Computed values

[r2SCAN meta-GGA] Zr2MnLaN4 [Cmcm]: net spin moment = 0.00 μ_B/atom
[r²SCAN+U shifted to the HSE06 gap] NbCrBa2O6 [Fm-3m]: long-wavelength refractive index = 2.22, optical dielectric constant = 4.93, 589 nm refractive index = 2.29, Abbe no. = 23, threshold energy for direct absorption of 1 per micrometer = 4.41 eV, calculated offset of the absorption onset above the band gap = 0.90 eV
[r²SCAN+rVV10] B–La–Si–O–N glass (26.1 at.% B, 9.3 at.% La, 4.8 at.% Si, 53.8 at.% O and 6 at.% N) (remark: a learned potential made the glass): gravimetric density = 3.575 g cm⁻³, Young modulus = 63.591 GPa, average cation coordination number = 4.276, bond length (mean) = 1.909 Å, formation energy per atom (E_form) = -2.734 eV per atom
[r²SCAN with HSE06 band edges] Mg2SeO3F2 [Pnma], Mg_{i} defect (remark: further charges may be stable): zero-phonon line energy E_ZPL for capture of a hole by the defect with charge +1 = 3.49 eV, Franck–Condon relaxation energy on hole trapping by the +1 charge state = 2.27 eV, average vibrational quantum for hole capture by a center of charge +1 = 42 meV, lower limit of the Huang-Rhys parameter for hole capture at q = +1 = 53.7, classical hole capture barrier from the configuration coordinate diagram (initial charge +1) = 0.17 eV, vertical emission energy for radiative hole capture by the +1 state = 1.23 eV
[r2SCAN meta-GGA] Si4B4O7N4H2 [P-1]: incompressibility = 42 GPa
[r²SCAN+U] SrMnC2O6 [P-1]: site magnetic moment (max.) = 4.27 μ_B, volume magnetization μ0M = 0.00 T, energy change from FM to the most stable non-FM ordering = -4 meV per magnetic atom
[a hybrid's calculation of manganese's light (HSE06 ΔSCF on r²SCAN+U's structure, scaled to measurement)] CaSnF6 [R-3]: luminescence energy of divalent manganese = 2.349 eV
[OFR2] TlGeP [P3m1] (remark: doubtful: it includes the strain energy of another functional's geometry): formation enthalpy = 0.12 eV per atom
[r2SCAN meta-GGA] (10-10) Sc5Si3 surface [P63/mcm]: surface energy per unit area = 1.63 J m-2
[r²SCAN + SOC] Mn2TlLiCl6 [C2/c]: magnetic anisotropy energy density = 0.026 MJ/m³, MAE = 0.022 meV per magnetic atom
[r2SCAN meta-GGA] WNa3O3N [Pmn21]: electron mass parallel to the a-axis = 0.77 mₑ, electron mass parallel to the b-axis = 0.79 mₑ, electron effective mass along the c axis = 0.90 mₑ
[r2SCAN meta-GGA] HfPbLi2F8 [I-4]: E_hull = 12 meV atom⁻¹, E_coh per atom = 5.03 eV per atom, volumetric mass density = 6.15 g cm⁻³, SOC-corrected formation energy = -3.382 eV per atom
[DFT (PBEsol)] MnFe3Ni [R3m], (11-20) surface, 8.5 Å film (remark: doubtful): surface energy per unit area = 3.06 J m-2
[r2SCAN meta-GGA] TiZrN [C2/m]: site-projected magnetic moment of Zr = 0.04 μ_B, site-projected magnetic moment of Ti = 0.08 μ_B
[r2SCAN meta-GGA] CaB2TeO6 [Cc]: calculated E_gap = 4.14 eV
[r²SCAN+U] In2FeLi3O6 [C2/m]: electron DOS effective mass = 7.2 mₑ, conduction-band effective DOS at room temperature = 4.9e+20 per cm³, CB1–CB2 separation within the CBM spin channel = 0.02 eV, effective mass of a hole (m*h) = 4.2 mₑ, mdh* = 5.6 mₑ, effective density of states in the valence band at room temperature = 3.3e+20 per cm³
[HISS] (110) half-Heusler CdNaAs surface, 4.6 Å slab: calculated E_gap = 1.37 eV
[r2SCAN meta-GGA] Ga2Ag2Y [P4/nmm]: Y 4d PDOS at EF (states/eV/Y atom) = 0.89, Ag 4d PDOS at EF (states/eV/Ag atom) = 0.082, Ga 4s PDOS at EF (states/eV/Ga atom) = 0.038, Ga 4p PDOS at EF (states/eV/Ga atom) = 0.51
[HSE06 + SOC] Tl3VS4 [I-43m], holes: Seebeck coefficient S at T = 600 K and doping concentration 1e+18 cm⁻³ = 812 μV K⁻¹, Seebeck coefficient S at T = 600 K and doping concentration 1e+19 cm⁻³ = 614 μV K⁻¹, Seebeck coefficient S at T = 600 K and doping concentration 1e+20 cm⁻³ = 416 μV K⁻¹, Seebeck coefficient S at T = 600 K and doping concentration 1e+21 cm⁻³ = 220 μV K⁻¹
[r²SCAN+rVV10] CoSr2N [P4/mmm]: average Bader volume of Sr = 26.2 Å^3, average Bader volume of Co = 33.3 Å^3, average Bader volume of N = 14.4 Å^3
[r2SCAN meta-GGA] Zn7Ti3 [C2/m]: 3d orbital population per Ti atom (occupied states) = 3.4, occupied Ti 3d band centre relative to EF = -1.48 eV, 3d orbital population per Zn atom (occupied states) = 9.9, occupied Zn 3d band centre relative to EF = -7.51 eV
[HSE06 hybrid DFT] K2ZrB2O6 [R-3m], Nd_{K} defect (remark: further charges may be stable; 4f levels left out): (+1/+2) thermodynamic transition level above the valence band edge = 4.32 eV, (+1/+2) thermodynamic transition level below the conduction band edge = 0.97 eV, (0/+1) thermodynamic transition level above the valence band edge = 4.59 eV, (0/+1) thermodynamic transition level below the conduction band edge = 0.71 eV
[r2SCAN meta-GGA] ZrMgSc2N [P4/mmm]: formation enthalpy = -0.88 eV per atom
[r2SCAN meta-GGA] TaPaTl2O8 [Cmmm]: electron mass parallel to the a-axis = 0.34 mₑ, electron mass parallel to the b-axis = 0.46 mₑ, electron effective mass along the c axis = 0.48 mₑ